## GaAl2N3 (Imm2), at 5 GPa
DFT (PBEsol) results
lowest zone-center optical phonon frequency (negative if imaginary): 210.6 cm-1
one-third of the trace of the high-frequency dielectric tensor: 4.947
mean long-wavelength refractive index: 2.224
lab value: GaAl2N3 (alloy, P63mc): refractive index 2.174 (film, in the basal plane, prism coupling at 632.8 nm)

## SnTaNbO<sub>6</sub> (#8), +1% (001) biaxial strain
DFT (PBEsol) results
lowest zone-center optical phonon frequency (negative if imaginary): -75.14 cm-1

## Cr<sub>2</sub>InB<sub>2</sub> (#65)
DFT (r2SCAN) results
lowest zone-center optical phonon frequency (negative if imaginary): 115.6 cm-1

## Sr2PdPtSn6 (Amm2)
PET-OMAD-S (machine-learned potential) results
lowest zone-center optical phonon frequency (negative if imaginary): 34.85 cm-1